DFT results

| Formula | Space group | Case | experiment | Method | Result |
|---|---|---|---|---|---|
| hexagonal AlC$_2$Nb | P$\bar{6}$m2, #187 | - | - | r2SCAN meta-GGA | elastic constant C33 480.3 GPa; elastic constant C44 78.04 GPa; Drude plasma energy (mean over directions) 2.140 eV; Drude plasma energy (in the basal plane) 2.137 eV; Drude plasma energy (along c) 2.146 eV; resistivity times mean free path, ρλ (mean over directions) 43.27 10⁻¹⁶ Ω m² |
| rhombohedral B$_2$PSb | R3m, #160 | +1% biaxial strain in the (0001) plane | - | DFT (PBEsol) | elastic constant C33 309.7 GPa; elastic constant C44 97.84 GPa; energy relative to the unstrained cell 2.853 meV/atom; mean in-plane stress, positive in tension 3.105 GPa; Poisson's ratio (Hill average) 0.158; longitudinal speed of sound in a polycrystal 7.337 km/s |
| BaGaGeH | P3m1 | - | - | DFT (PBEsol) | elastic constant C33 62.69 GPa; elastic constant C44 42.76 GPa; Poisson's ratio (Hill average) 0.187; longitudinal speed of sound in a polycrystal 4.211 km/s; transverse speed of sound in a polycrystal 2.613 km/s; elastic Debye temperature 313.1 K |
| wurtzite ZnS | P63mc | - | C33 140 GPa (single crystal, ultrasonic), C44 28.6 GPa, Poisson's ratio 0.31 (single crystal); ZnS (F-43m): transverse speed of sound 2.776 km/s (295 K, Voigt-Reuss-Hill average of measured elastic constants); ZnS (cubic, F-43m): Debye temperature 330 K; ZnS (sphalerite, F-43m): longitudinal speed of sound 5.31 km/s (mean value for mineral) | DFT (PBEsol) | elastic constant C33 150.6 GPa; elastic constant C44 28.34 GPa; Poisson's ratio (Hill average) 0.313; longitudinal speed of sound in a polycrystal 5.430 km/s; transverse speed of sound in a polycrystal 2.833 km/s; elastic Debye temperature 352.6 K |
| trigonal titanium disulfide | P$\bar{3}$m1, #164 | on the lattice of HfS2 | - | PBE+D3(BJ) | elastic constant C33 10.05 GPa; elastic constant C44 8.96 GPa; Poisson's ratio (Hill average) 0.043 |
| tetragonal iridium oxide | P4$_2$/mnm, #136 | at 3 GPa | - | DFT (PBEsol) | elastic constant C33 690.6 GPa; elastic constant C44 110.1 GPa; Poisson's ratio (Hill average) 0.355 |
| tetragonal InPPt$_5$ | P4/mmm, #123 | - | - | DFT (PBEsol) | elastic constant C33 353.3 GPa; elastic constant C44 54.52 GPa; Poisson's ratio (Hill average) 0.367; longitudinal speed of sound in a polycrystal 4.371 km/s; transverse speed of sound in a polycrystal 2.003 km/s; elastic Debye temperature 269.3 K |
| zircon (ZrSiO$_4$) | - | - | C33 490 GPa (zircon), C44 113.6 GPa (ultrasonic pulse superposition and phase comparison), Poisson's ratio 0.25 (zircon, 298 K), longitudinal speed of sound 8.935 km/s (zircon, single crystal, 298 K, Hill average from single-crystal elastic constants, ultrasonic pulse), transverse speed of sound 4.828 km/s (zircon, single crystal, 298 K, Hill average from single-crystal elastic constants, ultrasonic pulse), Debye temperature 725 K (zircon, derived from elastic constants) | DFT-LDA | elastic constant C33 491.8 GPa; elastic constant C44 108.5 GPa; Poisson's ratio (Hill average) 0.304; longitudinal speed of sound in a polycrystal 8.918 km/s; transverse speed of sound in a polycrystal 4.736 km/s; elastic Debye temperature 715.8 K |
| rhombohedral MgPbSe$_2$ | R$\bar{3}$m, #166 | - | - | DFT (PBEsol) | elastic constant C33 96.76 GPa; elastic constant C44 39.91 GPa; Poisson's ratio (Hill average) 0.279; longitudinal speed of sound in a polycrystal 3.882 km/s; transverse speed of sound in a polycrystal 2.150 km/s; elastic Debye temperature 246.0 K |
| PtS | P42/mmc | +0.5% uniaxial strain along [001] | - | DFT (PBEsol) | elastic constant C33 328.1 GPa; elastic constant C44 29.81 GPa; energy relative to the unstrained cell 0.259 meV/atom; uniaxial stress, positive in tension 0.958 GPa; Poisson's ratio (Hill average) 0.393; longitudinal speed of sound in a polycrystal 4.344 km/s |
| tetragonal AlAs$_2$Ga | P$\bar{4}$m2, #115 | on the lattice of GaAlP2 | - | DFT (PBEsol) | elastic constant C33 150.1 GPa; elastic constant C44 55.48 GPa; Poisson's ratio (Hill average) 0.340; longitudinal speed of sound in a polycrystal 5.814 km/s; transverse speed of sound in a polycrystal 2.862 km/s; elastic Debye temperature 350.8 K |
| tetragonal AsB$_2$Sb | P$\bar{4}$m2, #115 | +3.6% biaxial strain in the (001) plane | - | DFT (PBEsol) | elastic constant C33 185.0 GPa; elastic constant C44 113.7 GPa; energy relative to the unstrained cell 29.31 meV/atom; mean in-plane stress, positive in tension 7.889 GPa; Poisson's ratio (Hill average) 0.131; longitudinal speed of sound in a polycrystal 6.329 km/s |
| CdZnS2 | R3m | - | - | DFT (PBEsol) | elastic constant C33 123.2 GPa; elastic constant C44 20.61 GPa; Poisson's ratio (Hill average) 0.344; longitudinal speed of sound in a polycrystal 4.668 km/s; transverse speed of sound in a polycrystal 2.278 km/s; elastic Debye temperature 272.3 K |
| tetragonal Cu$_2$Si$_2$Sr | I4/mmm, #139 | - | - | DFT (PBEsol) | elastic constant C33 168.1 GPa; elastic constant C44 67.59 GPa; Poisson's ratio (Hill average) 0.235; longitudinal speed of sound in a polycrystal 5.743 km/s; transverse speed of sound in a polycrystal 3.380 km/s; elastic Debye temperature 434.7 K |
| hexagonal Co$_6$TaW | P$\bar{6}$m2, #187 | - | - | r2SCAN meta-GGA | elastic constant C33 553.4 GPa; elastic constant C44 130.6 GPa; Poisson's ratio (Hill average) 0.282; longitudinal speed of sound in a polycrystal 6.135 km/s; transverse speed of sound in a polycrystal 3.378 km/s; elastic Debye temperature 497.8 K |
| tetragonal HfPtRuSi$_2$ | I$\bar{4}$m2, #119 | - | - | DFT (PBEsol) | elastic constant C33 377.4 GPa; elastic constant C44 71.85 GPa; Poisson's ratio (Hill average) 0.311; longitudinal speed of sound in a polycrystal 5.410 km/s; transverse speed of sound in a polycrystal 2.833 km/s; elastic Debye temperature 380.8 K |
| wurtzite aluminum phosphide | P6$_3$mc, #186 | - | AlP (zincblende, F-43m): Knoop hardness 500 kgf/mm² | DFT (PBEsol) | elastic constant C33 172.3 GPa; elastic constant C44 36.11 GPa; Poisson's ratio (Hill average) 0.282; Vickers hardness (empirical estimate) 6.691 GPa; longitudinal speed of sound in a polycrystal 7.870 km/s; transverse speed of sound in a polycrystal 4.339 km/s |
| InAlN2 | R3m | +0.5% biaxial strain in the (0001) plane | - | DFT (PBEsol) | elastic constant C33 336.4 GPa; elastic constant C44 62.05 GPa; energy relative to the unstrained cell 0.558 meV/atom; mean in-plane stress, positive in tension 1.647 GPa; Poisson's ratio (Hill average) 0.296; longitudinal speed of sound in a polycrystal 6.873 km/s |
| rhombohedral KO$_2$Y | R$\bar{3}$m, #166 | - | - | DFT-LDA | elastic constant C33 158.9 GPa; elastic constant C44 41.91 GPa; Poisson's ratio (Hill average) 0.249; longitudinal speed of sound in a polycrystal 6.352 km/s; transverse speed of sound in a polycrystal 3.674 km/s; elastic Debye temperature 491.5 K |
| gallium nitride | - | - | C33 379 GPa (wurtzite), C44 105 GPa (wurtzite), Poisson's ratio 0.23 (biaxial strain, survey of literature data, x-ray lattice strain), nanoindentation hardness 15.5 GPa (wurtzite, 300 K), longitudinal speed of sound 8 km/s (wurtzite), transverse speed of sound 4.44 km/s (from the single-crystal elastic constants) | DFT (PBEsol) | elastic constant C33 384.0 GPa; elastic constant C44 91.04 GPa; Poisson's ratio (Hill average) 0.263; Vickers hardness (empirical estimate) 16.14 GPa; longitudinal speed of sound in a polycrystal 7.376 km/s; transverse speed of sound in a polycrystal 4.181 km/s |
| trigonal zirconium disulfide | P$\bar{3}$m1, #164 | - | - | PBE+D3(BJ) | elastic constant C33 45.67 GPa; elastic constant C44 12.48 GPa; Poisson's ratio (Hill average) 0.214 |
| trigonal C$_2$Hf$_2$NZr | P3m1, #156 | - | - | DFT (PBEsol) | elastic constant C33 490.8 GPa; elastic constant C44 205.8 GPa; Drude plasma energy (mean over directions) 5.367 eV; Drude plasma energy (in the basal plane) 5.762 eV; Drude plasma energy (along c) 4.473 eV; resistivity times mean free path, ρλ (mean over directions) 15.31 10⁻¹⁶ Ω m² |
| wurtzite boron phosphide | - | - | BP (F-43m): Poisson's ratio 0.19; BP (cubic, F-43m): Knoop hardness 3200 kgf/mm² (298 K) | DFT (PBEsol) | elastic constant C33 464.4 GPa; elastic constant C44 133.7 GPa; Poisson's ratio (Hill average) 0.135; Vickers hardness (empirical estimate) 24.72 GPa; longitudinal speed of sound in a polycrystal 11.37 km/s; transverse speed of sound in a polycrystal 7.382 km/s |
| Ge3Si | P-4m2 | - | - | DFT (PBEsol) | elastic constant C33 126.3 GPa; elastic constant C44 64.59 GPa; Poisson's ratio (Hill average) 0.212; Vickers hardness (empirical estimate) 8.033 GPa; longitudinal speed of sound in a polycrystal 5.601 km/s; transverse speed of sound in a polycrystal 3.385 km/s |